Simulation summary

Gd3NCl6 (P-1) by an estimate of Ce³⁺'s light (PBEsol ΔSCF and a learned potential's force constants, scaled to measurement) → est. Ce(III) 5d-to-4f transition energy in emission 2.97 eV
Ba2Ca3Si2N6 (C2/m, monoclinic) by an estimate of Ce³⁺'s light (r2SCAN+U ΔSCF and a learned potential's force constants, scaled to measurement) → est. Ce(III) 5d-to-4f transition energy in emission 1.46 eV